DFT results

With DFT-PBE, we obtain for PtS (P42/mmc) a V/N of 19.1 Å³/atom. Experimentally, it has a volume of 18.36 Å³/atom (diffraction).
With DFT-PBEsol, we obtain for AgGaSn (I4mm) (+2% biaxial strain in the (001) plane) a V/N of 20.1 Å³/atom.